First-principles data

formula, space group, method, remark, volume [Å³ per atom], observed
tetragonal CsLi2TeI, No. 107, DFT-LDA, -, 30.6, -
cubic KScIn2F6, No. 225, r2SCAN meta-GGA, -, 18.3, -
cubic Be3RuTi4, No. 229, DFT (PBEsol), -, 13.0, -
cubic MoIr7, No. 225, DFT (PBEsol), -, 14.1, -
orthorhombic Ba2Pd5Au5, No. 47, r2SCAN meta-GGA, -, 20.8, -
orthorhombic Ag2AuIrS4, No. 55, HSE06 hybrid DFT, -, 19.9, -
tetragonal LaAuGa2Al4, No. 123, r2SCAN meta-GGA, -, 19.4, -
tetragonal ruthenium aluminide (RuAl), No. 123, DFT (PBEsol), -, 13.2, RuAl (Pm-3m): volume 13.39 Å³/atom (diffraction)
BSb, F-43m, HSE06+D3, -, 17.2, -
In2AlGaTe4, Cm, DFT-LDA, -, 29.0, -
monoclinic Ag2In2TeS3, No. 5, r²SCAN+rVV10, -, 26.2, -
MnFe, Cmmm, r2SCAN meta-GGA, doubtful: it relaxed to a cell whose proportions differ from the given one's by over 8%, 12.7, -
orthorhombic BaPdAg2In, No. 44, r2SCAN meta-GGA, -, 24.6, -
tetragonal Hf12Re3Ir49, No. 139, r2SCAN meta-GGA, -, 15.1, -
orthorhombic Fe4Os, No. 69, r2SCAN meta-GGA, -, 12.5, -
LiScTe2, Imm2, r²SCAN+D3(BJ), -, 25.2, -